First-principles data

Task: estimate the r2SCAN result for D019 GaTi3.
Answer: electron phonon coupling lambda 0.27, three lowest branches share of lambda 17 %, superconducting temperature 0.00 K, superconducting temperature anisotropic 0.00 K, Sommerfeld coefficient with phonon enhancement 6.5 mJ/(K² mol of formula units) and states of both spins at Fermi level 0.54 per eV per atom

Task: estimate the r2SCAN result for tetragonal ZrSiSe [P4/nmm].
Answer: electron phonon coupling lambda 0.08, three lowest branches share of lambda 21 %, superconducting temperature 0.00 K, superconducting temperature anisotropic 0.00 K, Sommerfeld coefficient with phonon enhancement 0.55 mJ/(K² mol of formula units) and states of both spins at Fermi level 0.07 per eV per atom

Task: estimate the r2SCAN result for ScNiC2 [P4/nmm].
Answer: electron phonon coupling lambda 0.49, three lowest branches share of lambda 29 %, superconducting temperature 1.9 K, superconducting temperature anisotropic 3.8 K, superconducting temperature by McMillan's formula 2.3 K and superconducting temperature by Allen and Dynes formula 2.3 K

Q: What does r2SCAN give for tetragonal NiNb4P [P4/mcc]?
A: The electron phonon coupling lambda is 0.53, the three lowest branches share of lambda is 15 %, the superconducting temperature is 2.0 K, the superconducting temperature anisotropic is 2.2 K, the superconducting temperature by McMillan's formula is 2.2 K and the superconducting temperature by Allen and Dynes formula is 2.2 K.

Task: estimate the r2SCAN result for tetragonal Al2Ru2YB [P4/mmm].
Answer: electron phonon coupling lambda 0.38, three lowest branches share of lambda 36 %, superconducting temperature 0.26 K, superconducting temperature anisotropic 0.48 K, superconducting temperature by McMillan's formula 0.30 K and superconducting temperature by Allen and Dynes formula 0.30 K

Q: What does PBEsol + SOC give for Sc4SbS2 [Cmcm]?
A: The electron phonon coupling lambda is 0.25, the three lowest branches share of lambda is 27 %, the superconducting temperature is 0.00 K, the superconducting temperature anisotropic is 0.00 K, the Sommerfeld coefficient with phonon enhancement is 7.5 mJ/(K² mol of formula units) and the states of both spins at Fermi level is 0.37 per eV per atom.

Task: estimate the PBEsol result for tetragonal Ga2Ir2Co2MnTi [P-4m2].
Answer: electron phonon coupling lambda (carriers by spin, minority) 0.019 and transport electron phonon coupling (carriers by spin, minority) 0.018

Q: What does r2SCAN give for orthorhombic Sn4Cu4Pr3 [Immm]?
A: The electron phonon coupling lambda is 0.19, the three lowest branches share of lambda is 14 %, the superconducting temperature without 4f moments is 0.00 K, the superconducting temperature anisotropic without 4f moments is 0.00 K, the Sommerfeld coefficient with phonon enhancement is 6.2 mJ/(K² mol of formula units) and the states of both spins at Fermi level is 0.20 per eV per atom.

Task: estimate the r2SCAN result for L12 Al3Hf [Pm-3m].
Answer: electron phonon coupling lambda 0.38, three lowest branches share of lambda 43 %, superconducting temperature 0.26 K, superconducting temperature anisotropic 0.36 K, superconducting temperature by McMillan's formula 0.31 K and superconducting temperature by Allen and Dynes formula 0.32 K

Task: estimate the r2SCAN result for InTi2N MAX phase.
Answer: electron phonon coupling lambda 0.44, three lowest branches share of lambda 9 %, superconducting temperature 1.0 K, superconducting temperature anisotropic 1.8 K, superconducting temperature by McMillan's formula 1.2 K and superconducting temperature by Allen and Dynes formula 1.2 K
In the lab, it shows a superconducting temperature of 7.3 K (Cr2AlC type, polycrystal, resistivity).

Task: estimate the r2SCAN result for trigonal PdTe2 [P-3m1].
Answer: electron phonon coupling lambda 0.56, three lowest branches share of lambda 55 %, superconducting temperature 1.2 K, superconducting temperature anisotropic 1.5 K, superconducting temperature by McMillan's formula 1.4 K and superconducting temperature by Allen and Dynes formula 1.4 K
Experimentally, PdTe2 (P-3m1) has an electron–phonon coupling constant of 0.59 (polycrystal, by McMillan's formula, McMillan formula with mu* = 0.13) and a superconducting temperature of 1.69 K (C6).

Task: estimate the r2SCAN result for Ca2ZrIr3 [P63/mmc].
Answer: electron phonon coupling lambda 1.98, three lowest branches share of lambda 46 %, superconducting temperature 13 K, superconducting temperature anisotropic 15 K, superconducting temperature by McMillan's formula 12 K and superconducting temperature by Allen and Dynes formula 14 K

Q: What does PBEsol give for orthorhombic Ga2Co3Ge [Cmmm]?
A: The electron phonon coupling lambda (carriers by spin, minority) is 0.13 and the transport electron phonon coupling (carriers by spin, minority) is 0.16.

Q: What does r2SCAN give for C14 Laves phase Re2Zr?
A: The electron phonon coupling lambda is 0.96, the three lowest branches share of lambda is 14 %, the superconducting temperature is 8.9 K, the superconducting temperature anisotropic is 8.8 K, the superconducting temperature by McMillan's formula is 9.0 K and the superconducting temperature by Allen and Dynes formula is 9.4 K.
As measured, Re2Zr (P63/mmc) has an electron–phonon coupling constant of 0.7 (hexagonal MgZn2-type C14 Laves phase, ceramic, by McMillan's formula, specific heat with McMillan formula) and a superconducting temperature of 6.8 K (Laves).

Q: What does r2SCAN give for tetragonal Zn2BaSi2 [I4/mmm]?
A: The electron phonon coupling lambda is 0.31, the three lowest branches share of lambda is 21 %, the superconducting temperature is 0.00 K, the superconducting temperature anisotropic is 0.00 K, the Sommerfeld coefficient with phonon enhancement is 2.5 mJ/(K² mol of formula units) and the states of both spins at Fermi level is 0.16 per eV per atom.

Task: estimate the r2SCAN result for D024 Pd3Zr [P63/mmc].
Answer: electron phonon coupling lambda 0.12, three lowest branches share of lambda 11 %, superconducting temperature 0.00 K, superconducting temperature anisotropic 0.00 K, Sommerfeld coefficient with phonon enhancement 2.1 mJ/(K² mol of formula units) and states of both spins at Fermi level 0.20 per eV per atom